Calculated properties

Task: estimate the r2SCAN result for tetragonal AgInS₂.
Answer: calculated electronic band gap 0.82 eV
Measurements on AgInS2 (I-42d) find a band gap of 1.87 eV (300 K).

Q: What does r2SCAN give for Na3NiRh3S8 (space group R-3m)?
A: The calculated electronic band gap is 0.56 eV.

Task: estimate the HSEsol result for the (11-20) facet of AsN₂PV₄ (space group P-6m2) (6.0 Å film).
Answer: calculated electronic band gap 0.00 eV

Task: estimate the HSE06 result for the random-alloy phase of SrₓBa₁₋ₓO₂ (x = 0.371) (space group I4/mmm).
Answer: calculated electronic band gap 4.27 eV

Task: estimate the HSE06 result for Cs2Al2Si3O10 (space group Fdd2).
Answer: calculated electronic band gap 6.58 eV

Task: estimate the HSE06 result for zinc-blende Si₀.₅Ge₀.₅ (space group F-43m) (-1.2% uniaxial strain along [001]).
Answer: calculated electronic band gap 0.91 eV
When Si0.5Ge0.5 (alloy, amorphous) is measured, the optical gap is 1.43 eV (film, hydrogenated a-Si,Ge:H, about 50 at.% Ge, magnetron sputtered, Tauc plot).

Q: What does LDA (VWN) give for ordered Sc₀.₂₅Al₀.₇₅N (space group R3m) (+1.5% biaxial strain in the (0001) plane)?
A: The calculated electronic band gap is 2.95 eV.

Task: estimate the HSE06 result for Ag₃NaSe₄Sn (space group P-43m).
Answer: calculated electronic band gap 1.26 eV

Q: What does r2SCAN give for MoNb₄Ru₃ (space group Pmmm)?
A: The calculated electronic band gap is 0.00 eV.

Task: estimate the r2SCAN+U result for NaNiB3O7 (space group Cmme).
Answer: calculated electronic band gap 0.75 eV

Task: estimate the HSE06 result for O₇PbTi₃ (space group P2₁/m).
Answer: calculated electronic band gap 3.29 eV

Task: estimate the HSE06 result for GePtS (space group Pca2₁).
Answer: calculated electronic band gap 1.38 eV

Q: What does HSE06 give for In₂MgSc₃ (space group P4/mmm)?
A: The calculated electronic band gap is 0.00 eV.

Task: estimate the HISS result for CuSTl (space group P4/nmm).
Answer: calculated electronic band gap 0.81 eV

Q: What does DD-PBE0 give for KN3 (space group R-3m)?
A: The calculated electronic band gap is 7.77 eV.

Task: estimate the r2SCAN result for Cu₃GeO₁₀P₂ (space group P2₁/m).
Answer: calculated electronic band gap 1.56 eV

Q: What does rSCAN give for CsZn2BO3Cl2 (space group R32) (-1% biaxial strain in the (0001) plane)?
A: The calculated electronic band gap is 4.28 eV.

Task: estimate the PBEsol result for Co₅Ir₂ (space group R-3m) (+2.25% biaxial strain in the (0001) plane, other dimensions held).
Answer: calculated electronic band gap 0.00 eV

Q: What does HSE06 give for Cl₇CsPb₃ (space group C2/m)?
A: The calculated electronic band gap is 3.99 eV.

Task: estimate the r2SCAN result for BaN₄ZnZr₂ (space group Cmcm).
Answer: calculated electronic band gap 0.89 eV

Task: estimate the HSE06 result for HNiSe2 (space group Pmn21) (on the lattice of HNiS2).
Answer: calculated electronic band gap 0.00 eV

Q: What does HSE06 give for AuGa₂LiTe₄ (space group I-42m)?
A: The calculated electronic band gap is 0.94 eV.

Task: estimate the r2SCAN+rVV10 result for BeBr₄KRb (space group P2₁/m).
Answer: calculated electronic band gap 5.22 eV

Q: What does optB86b-vdW give for CF₂OS (space group P2₁/c)?
A: The calculated electronic band gap is 3.39 eV.